Computed values

FeTeO3F in P2_1/c, (010) slab, terminated by F (out of O2F), with a half layer of Fe, Te, O, O2F, 2 O (out of O2F) and O beneath, from the bulk band edges by r2SCAN+U → surface ionization energy 7.8 eV
KSrCO3F in P-6m2 by SevenNet-0 (machine-learned potential) → volume per atom 17 Å³/atom; vs measured: volume 16.07 Å³/atom (293 K, diffraction)